Within PET-MAD-S 1.6 (machine-learned potential), Ir3Rh3Pt2Al8 (Fmm2) (57% unlike-species pairs, Fmm2 ordering) (remark: doubtful: it relaxed to a cell whose proportions differ from the given one's by over 8%) is found to have a volume per atom of 13.6 Å³ per atom. Within DFT-PBEsol, Ba2YFe3O8 (P4/mmm) (-0.75% isotropic strain within the (100) plane) (remark: doubtful) is found to have a volume per atom of 11.9 Å³ per atom. Within DFT-PBEsol, LiTi2C (Cm) is found to have a volume per atom of 14.9 Å³ per atom. Within DFT-PBEsol, GdAgGe (P63/mmc) is found to have a volume per atom of 21.0 Å³ per atom. Measurements on GdAgGe (P-62m) find a volume of 20.92 Å³/atom (diffraction). Within HSE12s, Ir2Ag3 (R-3m) is found to have a volume per atom of 15.7 Å³ per atom. Within PET-OMat-S (machine-learned potential), ordered ZnS0.5Se0.25Te0.25 (P-4m2) is found to have a volume per atom of 23.2 Å³ per atom. Within DFT-PBEsol, Zr2S3 (C2/m) is found to have a volume per atom of 19.7 Å³ per atom. Within DFT (r2SCAN), La15Rh5Cd2 (R3m) is found to have a volume per atom of 30.0 Å³ per atom.